Task: estimate the r2SCAN meta-GGA result for Cs2MgH4 (space group I4/mmm).
Answer: ⟨ħω_LO⟩ 99 meV

Task: estimate the r²SCAN+rVV10 shifted to the HSE06 gap result for NaGa2PaBr8 (space group P2/m, monoclinic).
Answer: n_b(589 nm) 2.11, refractive index for 589 nm light polarised at an angle of 28° to the a-axis 2.30 and index of refraction at 589 nm for light polarized 30° from the c-axis 2.70

Task: estimate the r2SCAN meta-GGA result for Mg4GaBi2 (space group P1, triclinic).
Answer: bare plasma frequency ω_pl 2.01 eV, root-mean-square Fermi velocity 4.82 ×10⁵ m/s, product of resistivity and mean free path 65.5 ×10⁻¹⁶ Ω m², minimum plasma energy ħω_p 1.32 eV, Drude plasma energy (maximum over directions) 2.75 eV and product of resistivity and electron mean free path along the most favourable axis 40.2 ×10⁻¹⁶ Ω m²

Task: estimate the TM result for RuCo3Ag (space group R3m, rhombohedral).
Answer: net spin moment 1.16 μB per atom

Task: estimate the r2SCAN meta-GGA result for CaGeS2 (space group Pmc2_1, orthorhombic) (remark: signs depend on the cell's orientation).
Answer: piezoelectric polarisation per unit strain, e15 -0.58 C m⁻², piezoelectric polarisation per unit strain, e24 -0.44 C m⁻², piezoelectric polarisation per unit strain, e31 -0.14 C m⁻², piezoelectric polarisation per unit strain, e32 -1.09 C m⁻² and piezoelectric polarisation per unit strain, e33 -1.45 C m⁻²

Task: estimate the r²SCAN+rVV10 result for rock salt MgS (space group Fm-3m, cubic).
Answer: theoretical lowest direct bandgap 4.67 eV

Task: estimate the PBEsol+DMFT result for Fe2B (space group I4/mcm, tetragonal).
Answer: largest lasting magnetic moment of any d shell in the paramagnetic regime 0.860 Bohr magnetons, largest unscreened (instantaneous) d-shell local moment 1.931 Bohr magnetons and quasiparticle mass enhancement 2.106

Task: estimate the r²SCAN+rVV10 result for a Cs2Li3I5(0 0 1) slab (space group C2/m, monoclinic) (terminated by half a layer of Li, with I beneath).
Answer: shift of the outer Li atoms toward the vacuum, relative to the slab midplane -0.57 Å

Q: What does r²SCAN+rVV10 give for Ca4Se3S (space group P4/mmm, tetragonal)?
A: The √⟨u²⟩ per Cartesian component for Ca at 0 K is 0.051 Å, the √⟨u²⟩ per Cartesian component for Se at 0 K is 0.042 Å and the √⟨u²⟩ per Cartesian component for S at 0 K is 0.054 Å.

Q: What does HSE06 hybrid DFT give for chalcopyrite CuGaTe2 (space group I-42d, tetragonal)?
A: The theoretical min. direct gap is 1.322 eV.
Measurements on it find a band gap of 1.2 eV.

Q: What does r²SCAN+rVV10 give for Co2Zn3Sb4 (space group P2_1/c, monoclinic)?
A: The ρ_calc is 8.09 g/cc, the ΔE vs. competing phases is 85 meV per atom, the cohesive energy (E_coh) is 2.95 eV per atom and the density of states at the Fermi energy is 0.19 per eV per atom.

Task: estimate the r2SCAN meta-GGA result for Ca2YMgSe4 (space group P2/m, monoclinic).
Answer: elastic modulus c46 13.5 GPa

Task: estimate the r2SCAN meta-GGA result for CaBe2Ge2-type NdIr2Si2.
Answer: elastic modulus c11 270 GPa, elastic modulus c12 153 GPa, elastic modulus c13 135 GPa, elastic modulus c33 286 GPa, elastic modulus c44 82.4 GPa and elastic modulus c66 69.4 GPa

Q: What does r²SCAN with HSE06 band edges give for Pm at the Cu position in Cu2SiSe3 (space group Cc, monoclinic) (Wyck. 4a, frac. coords. 0 0.09 0, most defect-favoring growth limit) (remark: further charges may be stable)?
A: The midgap formation energy is 3.21 eV.

Task: estimate the r2SCAN meta-GGA result for monazite-type CaSO4 (temp. 300 K).
Answer: lattice contribution to the thermal conductivity along a within one grain of size 100 nm 1.9 W/mK, b-axis κ_ph within one 100 nm crystallite 1.7 W/mK and single-grain lattice thermal conductivity κ_l (c axis, 100 nm grain) 1.7 W/mK

Task: estimate the rVV10 result for MgZn2Sn5O8 (space group Pmm2, orthorhombic).
Answer: formation energy per atom -1.48 eV per atom

Task: estimate the r²SCAN+rVV10 with HSE06 band edges result for N on Se's site in ScPSe3S (space group P-1) (site 2i at 0.12 0.54 0.79).
Answer: trap level E_t − E_v (-1/0) 0.64 eV and trap depth E_c − E_t (-1/0) 1.36 eV

Task: estimate the SCAN+rVV10 result for PdCuAl2 (space group P4/mmm, tetragonal) (remark: doubtful: it includes the strain energy of another functional's geometry).
Answer: formation energy per atom -0.70 eV per atom

Q: What does r2SCAN meta-GGA give for the (111) surface of Tl2Mg2(SO4)3 (space group P213) (remark: may be polar)?
A: The surface energy per unit area is 0.66 J/m2.

Q: What does r2SCAN meta-GGA give for Na2Pt3Ga (space group R-3m)?
A: The real part of the relative permittivity at 633 nm is -7.5 and the imaginary part of the dielectric function at 633 nm is 16.

Task: estimate the the RPA on parting layers (on PBEsol's orbitals, with r²SCAN+rVV10's spacing and relaxation) result for MgBr2 (space group P-3m1, trigonal).
Answer: ACFDT-RPA exfoliation energy E_exf 8.7 meV Å⁻²

Task: estimate the r²SCAN with HSE06 band edges result for As vacancy in FeAs2 (space group Pnnm) (in the growth that favours it most) (remark: further charges may be stable).
Answer: midgap formation energy 2.57 eV

Q: What does HSE06 hybrid DFT give for Mn2GeWO6 (space group P-1, triclinic)?
A: The net spin moment is 0.00 μB per atom.

Task: estimate the r²SCAN+U result for Ni5SnO4(BO3)2 (space group Pnma, orthorhombic).
Answer: bulk elastic modulus 181 GPa

Task: estimate the HSE06 hybrid DFT result for RhPBr2 (space group P3m1, trigonal).
Answer: theoretical band-gap energy 1.92 eV

Q: What does r2SCAN meta-GGA give for Sr2CrPt4Ga3 (space group P-4m2, tetragonal)?
A: The average Bader charge of Sr is 1.41 e, the average Bader charge of Cr is 0.81 e, the average Bader charge of Pt is -1.23 e and the average Bader charge of Ga is 0.43 e.

Q: What does HSE03 give for BeCdHgS3 (space group P3m1, trigonal)?
A: The theoretical band-gap energy is 1.68 eV.

Task: estimate the r2SCAN meta-GGA result for BaSn4 (space group Cmcm, orthorhombic).
Answer: mean Ba Bader volume 26.9 Å³ and mean Sn Bader volume 31.6 Å³

Task: estimate the r2SCAN meta-GGA result for NiRhPd (space group I4mm, tetragonal).
Answer: small-sphere absorption in water over the 400–700 nm range 12 μm²/μm³ and small-sphere absorption in water over the 700–1350 nm range 2.4 μm²/μm³

Q: What does r2SCAN meta-GGA give for CuAuZnAl (space group F-43m, cubic)?
A: The N(E_F) with SOC is 0.18 per eV per atom.

Q: What does r²SCAN and r²SCAN+rVV10 give for Cd3TeS2 (space group Fdd2, orthorhombic)?
A: The maximum polar-mode LO frequency ω_LO is 294 cm⁻¹.

Task: estimate the r2SCAN meta-GGA result for Mg2Ir5CuB2 (space group P4/mbm, tetragonal) (remark: elastically unstable).
Answer: elastic modulus c11 217 GPa, elastic modulus c12 270 GPa, elastic modulus c13 150 GPa, elastic modulus c33 460 GPa, elastic modulus c44 105 GPa and elastic modulus c66 101 GPa